DFT-r2SCAN predicts that MgPd$_{5}$ (Cmmm, #65) has a density of states at the Fermi level of 1.01 per eV per atom. DFT-r2SCAN gives Mg$_{7}$Si$_{2}$B$_{10}$ (P-6m2, #187) a mean atomic volume of 11.2 Å3/atom. MACE-MPA-0 (machine-learned potential) predicts that ScCo$_{3}$B$_{2}$ (P6/mmm, #191) (+3% uniaxial strain along [11-20]) has a mean atomic volume of 10.3 Å3/atom. Experiment gives unstrained ScCo3B2 (P6/mmm) a volume of 10.23 Å³/atom (diffraction). DFT-PBEsol gives ZnAl$_{2}$SnN$_{4}$ (P1, #1) a highest phonon frequency at q = 0 for the cell used in the calculation of 739.4 1/cm and an energy per atom referenced to the Pm-ordered phase with 46% unlike pairs of -3.946 meV per atom. N12 gives HgPbS$_{2}$ (P-4m2, #115) a softest optical mode frequency at q = 0 (negative if unstable) of 30.25 1/cm. r²SCAN+U predicts that NaNi$_{2}$AtO$_{6}$ (R3, #146) has an electron effective mass m* of 0.60 m_0. DFT-r2SCAN predicts that antiperovskite Ba$_{3}$SnO (-1.5% uniaxial strain along [001]) has a crystallographic density D$_{x}$ of 5.605 g/cm³, a mean nearest-neighbor separation of 2.942 Å, a shortest Ba–X distance (X in the first shell) of 2.691 Å, a maximum first-shell bond length around barium of 2.743 Å and an average strain perpendicular to the loading direction of 0.372 %. DFT-r2SCAN predicts that CoNiZn$_{4}$ (Cmmm, #65) has a shear modulus of elasticity of 48.6 GPa, a Young's modulus of elasticity of 124 GPa, a Poisson's ratio ν of 0.28, a crystallographic density D$_{x}$ of 7.20 g/cm³ and a universal elastic anisotropy (A$_{U}$) of 2.4. DFT-r2SCAN predicts that Sc$_{6}$Ga$_{2}$CO (Fm-3m, #225) has a lightness in the CIE L*a*b* color space of 76, a CIE 1976 a* coordinate of 2, a b* coordinate in CIELAB colour space of -1 and a C* of 2. DFT-r2SCAN gives CaLaIn$_{2}$ (Fm-3m, #225) a reflectivity at 450 nm of 66 %, a reflectivity at 550 nm of 69 %, a reflectivity at 633 nm of 62 % and a reflectivity at 650 nm of 61 %. DFT-HSE06 gives zinc orthosilicate (R-3, #148) a computed energy band gap of 4.83 eV. In experiments on it, the band gap is 5.4 eV (willemite). r²SCAN+rVV10, against HSE06's band edges gives a Fe$_{\mathrm{i}}$ center in CuIn$_{3}$As$_{2}$Se$_{2}$ (P-4m2, #115) a min(E$_{T}$ − E$_{V}$, E$_{C}$ − E$_{T}$) for the deepest defect level of 0.18 eV. DFT-r2SCAN predicts that RuCu2Al (F-43m) has a crystallographic density D$_{x}$ of 8.439 g/cm³, a mean nearest-neighbor separation of 2.536 Å, an a-axis length of 5.856 Å and a mean Ru-site bond distance (CN = 8) of 2.536 Å. GW (G0W0 from HSE06) predicts that Ag2CuAsSe4 (I-4) has a quasiparticle weight at the valence band maximum of 0.72 and a QP renormalization factor Z$_{CBM}$ of 0.74. DFT-r2SCAN predicts that BeAlSiO$_{4}$(OH) (P2$_{1}$/c, #14) has a mean Bader charge on beryllium atoms of 1.76 e, a mean Bader charge on aluminum atoms of 2.61 e, a mean Bader charge on hydrogen atoms of 0.60 e, a mean Bader charge on silicon atoms of 3.33 e and a mean Bader charge on oxygen atoms of -1.66 e. DFT-r2SCAN predicts that ordered BeTe$_{0.75}$Se$_{0.25}$ (P-4m2, #115) (at 300 K) has a lattice thermal conductivity of 40 W/m-K, an isotope-pure lattice thermal conductivity (LTC) of 55 W/m-K, a phonon thermal conductivity κ$_{ph}$ in grains of size 100 nm of 16 W/m-K, a lattice thermal diffusivity α$_{L}$ of 25 mm²/s, a C$_{V}$ per unit volume of 1.61 MJ/(m³ K) and a specific-heat-weighted anharmonic phonon linewidth in percent of frequency of 0.35. OFR2 predicts that ordered In$_{0.25}$Al$_{0.75}$P$_{0.25}$Sb$_{0.75}$ (Pmm2, #25) has a mean atomic volume of 27.9 Å3/atom. PBE+D3 predicts that lanthanum tritelluride (Cmcm, #63) has a longitudinal elastic wave velocity of 3.36 km/s, a S-wave velocity V$_{S}$ of 1.91 km/s and a Θ$_{D}$ of 193 K. In experiments on it, the Debye temperature is 180.4 K (single crystal, calorimetric, relaxation calorimetry). r²SCAN+D3(BJ) predicts that Ca$_{3}$MgO$_{4}$ (Cmmm, #65) (-0.8% uniaxial strain along [001]) has a softest optical mode frequency at q = 0 (negative if unstable) of 155.8 1/cm, a direction-averaged optical dielectric constant of 3.481 and a polarization-averaged long-wavelength refractive index of 1.866. DFT-r2SCAN gives MnPd$_{5}$P (P4/mmm, #123) a reflectivity at 450 nm of 55 %, a reflectivity at 550 nm of 60 %, a reflectivity at 633 nm of 59 % and a reflectivity at 650 nm of 59 %. DFT-r2SCAN gives Pd$_{2}$Zn (P2/m, #10) a plasma frequency of 5.40 eV, a √⟨v_F²⟩ of 6.75 ×10⁵ m/s, a λ × ρ$_{0}$ of 12.0 ×10⁻¹⁶ Ω m², a smallest principal plasma frequency of 4.54 eV, a largest principal value of ω$_{p}$ of 6.16 eV and a resistivity × MFP along the best axis of 8.66 ×10⁻¹⁶ Ω m². DFT-r2SCAN predicts that MgCu4ZnGa2 (P4/mmm) has a 3d-projected local density of states at the Fermi level per eV per copper atom of 0.059, a 3d-projected local density of states at the Fermi level per eV per zinc atom of 0.007, a 4s-projected local density of states at the Fermi level per eV per gallium atom of 0.051 and a 4p-projected local density of states at the Fermi level per eV per gallium atom of 0.36. r²SCAN+rVV10 gives W$_{3}$Te$_{4}$Se$_{2}$ (P-6m2, #187) (remark: has imaginary modes) a lowest phonon frequency ω$_{min}$ (imaginary shown as negative) of -8 1/cm, a high-frequency edge of the phonon DOS of 293 1/cm and a frequency of the highest longitudinal optical (LO) mode at the Γ point of 293 1/cm. DFT-r2SCAN gives HfTaMo (I4mm, #107) a 5d-projected local density of states at the Fermi level per eV per hafnium atom of 0.99, a 5d-projected local density of states at the Fermi level per eV per tantalum atom of 1.02 and a 4d-projected local density of states at the Fermi level per eV per molybdenum atom of 1.15. DFT-HSE06 predicts that Si$_{2}$CSn (Fmm2, #42) (-1.5% biaxial strain in the (010) plane) has an energy relative to the unstrained structure of 6.831 meV per atom and an average in-plane stress (tensile positive) of -3.939 GPa. vdW-DF-cx predicts that zirconium orthogermanate (Cmmm, #65) (remark: without LO-TO splitting) has a highest Γ-point phonon frequency of 772 1/cm. Experimentally, ZrGeO4 (I41/a) has a highest zone-centre phonon of 802 cm⁻¹ (powder, Raman spectroscopy). MACE-MPA-0 (machine-learned potential) gives C49 hafnium digermanide (-1% uniaxial strain along [001]) an energy relative to the unstrained structure of 1.013 meV per atom and a uniaxial stress σ (positive in tension) of -1.807 GPa. DFT-HSE06 gives Ge$_{\mathrm{Si}}$–P$_{\mathrm{Si}}$ in beta-trisilicon tetranitride a total magnetization for charge state q = +1 of 0 μ_B and a total magnetization for charge state q = -1 of 0 μ_B. r²SCAN+U gives Mn2FeNbO6 (R3) a Pugh's ratio B/G of 2.54, a longitudinal sound velocity of 6.96 km/s, a S-wave velocity V$_{S}$ of 3.54 km/s, an average sound velocity of 3.97 km/s, a Θ$_{D}$ of 528 K and a minimum lattice thermal conductivity of 1.6 W/m-K. r²SCAN+rVV10 predicts that SrSb$_{2}$S$_{4}$ (Cc, #9) has a mean Sr Bader volume of 19.0 Å3, a mean Sb Bader volume of 22.0 Å3 and a mean S Bader volume of 28.9 Å3. PBE0 predicts that Cl$_{\mathrm{O}}$–Zn$_{\mathrm{Al}}$ in α-aluminum(III) oxide (R-3c, #167) has a pair binding energy (energy released on pairing) for (Cl$_{\mathrm{O}}$-Zn$_{\mathrm{Al}}$)[2+] from Cl$_{\mathrm{O}}$[+] + Zn$_{\mathrm{Al}}$[+] of 0.80 eV, a pair binding energy (energy released on pairing) for (Cl$_{\mathrm{O}}$-Zn$_{\mathrm{Al}}$)[+] from Cl$_{\mathrm{O}}$[+] + Zn$_{\mathrm{Al}}$[0] of 0.81 eV and a pair binding energy (energy released on pairing) for (Cl$_{\mathrm{O}}$-Zn$_{\mathrm{Al}}$)[0] from Cl$_{\mathrm{O}}$[+] + Zn$_{\mathrm{Al}}$[−] of 1.02 eV. r²SCAN+rVV10 predicts that Pnnm PtGe2(110) on P4/nmm LaCuOS(001) (remark: this method failed a lab check: work of separation) has an interface separation energy of 1.35 J/m².